Compound & Space group & System & Method & Remark & Result & measured \\
\hline
Pt$_5$AgSn$_2$ & P4/mmm, No. 123 & - & r2SCAN & - & formation energy -0.29 eV/atom & - \\
Ca2CuO4 & I4/mmm & - & TM & - & density of states within about 0.2 eV of the Fermi level 0.357 states/eV per atom & - \\
LaSc3O6 & Imm2 & +0.5% biaxial strain in the (010) plane & SevenNet-0+D3(BJ) (machine-learned potential) & - & volume 12.6 Å³/atom & - \\
Pb$_2$OClF & Cmme, No. 67 & - & r2SCAN & - & strongest infrared line 287 cm-1; strongest infrared line's intensity 658 km/mol; total infrared intensity 2363 km/mol; highest polar longitudinal frequency 463 cm-1 & - \\
V$_3$W$_{13}$ & Amm2, No. 38 & - & r2SCAN & - & states at Fermi level with spin-orbit coupling 0.37 per eV per atom; cohesive energy with spin-orbit coupling 7.11 eV/atom & - \\
Cr$_5$Si & Cmmm, No. 65 & - & r2SCAN & - & formation energy 0.04 eV/atom & - \\
NbIrCuGa & F-43m & - & HSE06 & - & calculated least direct gap 1.60 eV; calculated band gap with spin-orbit coupling 0.76 eV; calculated least direct gap with spin-orbit coupling 1.45 eV & - \\
AgInSeS & Cc, No. 9 & vacancy on the In sublattice & r²SCAN+rVV10 with HSE06 band edges & further charges may be stable & transition level above valence band (-1/-2) 0.84 eV; transition level below conduction band (-1/-2) 0.38 eV & - \\
(10-11) HfMn$_2$ surface & P6$_3$/mmc, No. 194 & top layer a half-occupied layer of Hf, then 2 Mn & r2SCAN & - & work function 4.04 eV & - \\
TlScTe$_2$ & R-3m, No. 166 & - & r2SCAN & - & magnetic moment 0.00 μB/atom & - \\
Sr$_2$CePuN$_4$ & P2/m, No. 10 & - & r2SCAN & - & volume 16.8 Å³/atom & - \\
CsFeF$_6$ & R-3, No. 148 & - & PBEsol & - & density 3.703 g/cm³; mean distance to the nearest neighbour 1.928 Å; lattice constant a 7.799 Å; lattice constant c 7.732 Å; mean distance from the Cs site to its 12 nearest neighbours 3.133 Å & - \\
gallium arsenide & - & O-for-As substitution complexed with a vacancy on the As sublattice & HSE06 & the host may rearrange around O_As–v_As(+2); O_As–v_As can rearrange into a lower defect & metastable transition level above valence band (+2/+1) 0.48 eV; metastable transition level below conduction band (+2/+1) 0.87 eV & - \\
FeNi$_9$Ge$_2$ & P4/mmm, No. 123 & - & r2SCAN & - & reflectance (450 nm) 63 %; reflectance (550 nm) 68 %; reflectance (633 nm) 70 %; reflectance (650 nm) 70 % & - \\
Ti4NiGaN2 & P-6m2 & - & r2SCAN & - & magnetic moment 0.02 μB/atom & - \\
Y3Ni2PtIn3 & P-62m & - & r2SCAN & - & plasma frequency 3.76 eV; rms Fermi velocity 3.46 ×10⁵ m/s; resistivity times mean free path 14.6 ×10⁻¹⁶ Ω m²; lowest plasma frequency 3.21 eV; highest plasma frequency 4.67 eV; resistivity times mean free path along best axis 9.13 ×10⁻¹⁶ Ω m² & - \\
C$_8$H$_6$BCl$_2$N & P-1, No. 2 & - & r²SCAN+rVV10 & - & mean Bader basin volume (C) 11.0 Å³; mean Bader basin volume (H) 6.5 Å³; mean Bader basin volume (B) 2.9 Å³; mean Bader basin volume (N) 11.9 Å³; mean Bader basin volume (Cl) 30.7 Å³ & - \\
tetragonal tungsten trioxide & P4/nmm, No. 129 & valence-band holes & r²SCAN + spin-orbit coupling & The undoped crystal's own electrons and holes change the coefficient by 10 μV/K or more up to 10¹⁸ per cm³ at 600 K and up to 10¹⁹ at 900 K, and the second set's often at heavier doping and lower temperature too. Those values, of which some even have their sign reversed, hang on the gap, and on giving electrons and holes the same relaxation time. r2SCAN usually makes a gap too narrow. HSE06 gives these bands a gap of 1.70 eV & Seebeck coefficient at 300 K (doping 1e+18 per cm³) 660 μV/K; Seebeck coefficient at 300 K (doping 1e+19 per cm³) 462 μV/K; Seebeck coefficient at 300 K (doping 1e+20 per cm³) 263 μV/K; Seebeck coefficient at 300 K (doping 1e+21 per cm³) 78 μV/K & - \\
Ti2CN4 & P-3m1 & - & HSE06 & - & calculated smallest direct gap 2.707 eV; hole mass (harmonic mean over directions) 2.743 m_e & - \\
manganese metasilicate & Pbcn, No. 60 & - & r²SCAN+U & - & mean Bader charge (Mn) 1.57 e; mean Bader charge (Si) 3.33 e; mean Bader charge (O) -1.63 e & - \\
C$_4$H$_{12}$O$_{10}$Sr & P-1, No. 2 & - & r²SCAN+rVV10 & - & shear modulus 9.8 GPa; Young's modulus 26.6 GPa; Poisson ratio 0.36; density 2.10 g/cm³; hydrostatic bulk modulus 25.9 GPa; universal anisotropy index 4.8 & - \\
(111) Mn$_3$Co$_{20}$B$_6$ surface & Fm-3m, No. 225 & top layer MnCo$_6$, then Co & r2SCAN & - & work function 4.67 eV & - \\
Ti$_3$Ru$_3$GeSi$_2$ & P-62m, No. 189 & - & PBEsol & - & formation energy -0.77 eV/atom & - \\
Cu$_2$Ga$_2$TeS$_3$ & C2, No. 5 & vacancy on the Te sublattice, in the growth that favours it most & r²SCAN with HSE06 band edges & further charges may be stable & formation energy with Fermi level in mid gap 1.70 eV & - \\
orthorhombic BaNi$_2$P$_4$ & - & free carriers (electrons) & r²SCAN + spin-orbit coupling & The undoped crystal's own electrons and holes change the coefficient by 10 μV/K or more up to 10²¹ per cm³ at 300 K, up to 10²¹ at 600 K and up to 10²¹ at 900 K, and the second set's often at heavier doping and lower temperature too. Those values, of which some even have their sign reversed, hang on the overlap, and on giving electrons and holes the same relaxation time. r2SCAN can close a real gap. HSE06 gives these bands no gap & Seebeck coefficient at 600 K (doping 1e+18 per cm³) 12 μV/K; Seebeck coefficient at 600 K (doping 1e+19 per cm³) 12 μV/K; Seebeck coefficient at 600 K (doping 1e+20 per cm³) 12 μV/K; Seebeck coefficient at 600 K (doping 1e+21 per cm³) 10 μV/K & - \\
BaBe$_2$(AsO$_4$)$_2$ & P-3m1, No. 164 & - & r2SCAN & - & electron mass (in the ab plane) 0.52 m_e; electron mass (along c) 0.60 m_e & - \\
LaAsTe(001) on CuCl(110) & - & - & r²SCAN+rVV10 & - & work of separation 1.14 J/m²; shortest distance across 2.33 Å; interface dipole -0.99 eV & - \\
NaSb & P2$_1$/c, No. 14 & free carriers (electrons) & r²SCAN + spin-orbit coupling & The undoped crystal's own electrons and holes change the coefficient by 10 μV/K or more up to 10¹⁸ per cm³ at 600 K and up to 10¹⁹ at 900 K, and the second set's often at heavier doping and lower temperature too. Those values hang on the gap, and on giving electrons and holes the same relaxation time. r2SCAN usually makes a gap too narrow. HSE06 gives these bands a gap of 0.89 eV & Seebeck coefficient at 900 K (doping 1e+18 per cm³) -242 μV/K; Seebeck coefficient at 900 K (doping 1e+19 per cm³) -394 μV/K; Seebeck coefficient at 900 K (doping 1e+20 per cm³) -246 μV/K; Seebeck coefficient at 900 K (doping 1e+21 per cm³) -110 μV/K & - \\
K$_2$SrUSe$_4$ & P2/m, No. 10 & - & r²SCAN+rVV10 & - & magnetic moment 0.25 μB/atom & - \\
Li$_9$NS$_3$ & Pm-3m, No. 221 & - & r2SCAN & - & electronic permittivity 4.10; ionic permittivity 7.16; refractive index 2.03; birefringence 0.000; reflectance below the gap 0.115; electronic polarisability 20.0 Å³ per formula unit & - \\
C$_4$H$_8$N$_2$O$_6$U & C2/c, No. 15 & - & r²SCAN+rVV10 and r²SCAN & - & strongest infrared line 3407 cm-1; strongest infrared line's intensity 1213 km/mol; total infrared intensity 7599 km/mol; highest polar longitudinal frequency 3422 cm-1 & - \\
carbon tetrafluoride phase II & - & at 1.5 GPa & rev-vdW-DF2 & - & volume 11.2 Å³/atom & CF4 (C2/c) at ambient pressure: volume 13.28 Å³/atom (diffraction) \\